Ac2SnCl2 (P-3m1) / r2SCAN+rVV10 / E_hull 12 meV atom⁻¹ / cohesive energy of the solid 4.73 eV per atom / ρ_calc 6.35 g cm⁻³ / energy of formation including the spin-orbit interaction -1.973 eV per atom
SrEuAuBi (F-43m) / r2SCAN+rVV10 / net magnetization 0.68 T / P(EF) 100 %
YSnF7 (P21/c), p-type transport / HSE06 + SOC (remark: The holes are so heavy that they may hop rather than move in bands, which the calculation assumes) / S (300 K, doping 1e+18 cm⁻³) 766 uV/K / S (300 K, doping 1e+19 cm⁻³) 567 uV/K / S (300 K, doping 1e+20 cm⁻³) 368 uV/K / S (300 K, doping 1e+21 cm⁻³) 166 uV/K
LaAu3In4 (P4/mmm) / PBEsol + SOC / relative increase in electrical resistivity with temperature at 300 K 0.34 % per K / resistivity ρ at T = 77 K 5.0 μΩ·cm / ρ_wire (8 nm, 300 K, best of three axes) 29 μΩ·cm / current-weighted average electron MFP ⟨ℓ⟩ at 300 K 7.1 nm / τ_Drude (300 K) 8.7 fs / κe (Wiedemann–Franz, 300 K) 33 W m-1 K-1
Ni9BiSb2O3 (P-3m1), +3.6% shear strain between [0001] and [1-100] / BEEF-vdW / mean density of states in a window of roughly ±0.4 eV centred on EF 0.732 states/eV per atom
La3AlTe6 (Cmc21) / r2SCAN+rVV10 / bulk modulus B0 40 GPa
IrAsS (Pca21) / DFT (r2SCAN) (remark: signs depend on the cell's orientation) / electro-optic coefficient r33 0.26 pm/V / electro-optic coefficient r23 0.16 pm/V / electro-optic coefficient r42 0.10 pm/V / electro-optic coefficient r13 0.03 pm/V / electro-optic coefficient r51 0.01 pm/V
silver aluminium selenide (P3m1), -0.75% uniaxial strain along [1-100] / DFT (PBEsol) / cell volume per atom 20.8 A^3/atom [lab value: unstrained AgAlSe2 (I-42d): volume = 23.83 Å³/atom (diffraction)]
In3P2Sb (I-4m2), at 2 GPa / PET-OMAD-S (machine-learned potential) / directionally averaged lattice thermal conductivity κL at 300 K 9.849 W m-1 K-1 / κ_lat ⊥ c at 300 K 11.55 W m-1 K-1 / average κL at 300 K (isotopically pure) 9.883 W m-1 K-1
BaCu5In2 (Immm) / DFT (r2SCAN) / Bader volume averaged over Ba sites 25.3 Å³ / Bader volume averaged over Cu sites 16.6 Å³ / Bader volume averaged over In sites 23.5 Å³
ordered Sn0.4375Si0.0625Ge0.5 (P1) / DFT (r2SCAN) / a 4.277 Å / lattice parameter b 7.419 Å / cell length c 14.64 Å
glassy La0.2Al0.2O0.6, point defect H(i), mean over sites / hybrid DFT (HSE06) (remark: this method failed its lab check; a learned potential made the glass) / effective correlation energy U_eff at q = 0 -2.92 eV